At the revPBE+D3 level, dwornikite (NiSO4·H2O) (remark: D3 may have made this false) shows a cell volume per atom of 9.8 Å^3/atom. Experiment gives NiSO4·H2O (C2/c) a volume of 9.53 Å³/atom (diffraction).
According to DFT (PBEsol), tetragonal Ga1 Hf5 Zn2 (I4/mmm, #139) (remark: doubtful: it relaxed to a cell whose proportions differ from the given one's by over 8%) has a cell volume per atom of 18.3 Å^3/atom.
At the rVV10 level, orthorhombic C1 Cl3 F1 (Pnma, #62) (under an applied pressure of 6 GPa) shows a cell volume per atom of 17.2 Å^3/atom.
According to r2SCAN+rVV10, monoclinic ordered SiTe0.5Se1.5 (Cm, #8) has a cell volume per atom of 30.0 Å^3/atom.
At the r2SCAN meta-GGA level, monoclinic Au1 Ga3 O6 (P2_1/m, #11) shows a cell volume per atom of 11.6 Å^3/atom.
According to PET-OMat-S (machine-learned potential), orthorhombic Ce1 Ni1 (Cmcm, #63) (-0.5% strain applied along the [010] axis) has a cell volume per atom of 20.2 Å^3/atom.
According to r2SCAN meta-GGA, Nd2GaIrO6 (P21/c) has a cell volume per atom of 12.0 Å^3/atom.
According to r2SCAN+rVV10, trigonal Ca1 O6 P1 Pd1 (P312, #149) (biaxially strained by -2.4% in the (0001) plane) has a cell volume per atom of 11.1 Å^3/atom.